First-principles data

beta-SeO2 (#26) by r²SCAN+rVV10 -> energy above hull 0.0 meV/atom, cohesive energy 3.55 eV/atom, density 4.41 g/cm³; vs experiment: SeO2 (selenolite, P42/mbc): density = 4.162 g/cm³
C6H8O4 (#1), biaxial ε_∥ = +2.4%, (010) plane by HSE06+BSE -> binding energy of the lowest direct exciton 2.586 eV, energy of the lowest bright exciton 4.130 eV
Co2B (I4/mcm) by r²SCAN -> volume 8.6 Å³/atom; vs experiment: volume = 8.85 Å³/atom (diffraction)
Ti3AsN (#63) by r²SCAN -> nearest neighbours (Ti–N) 2.05 Å, nearest neighbours (Ti–As) 2.56 Å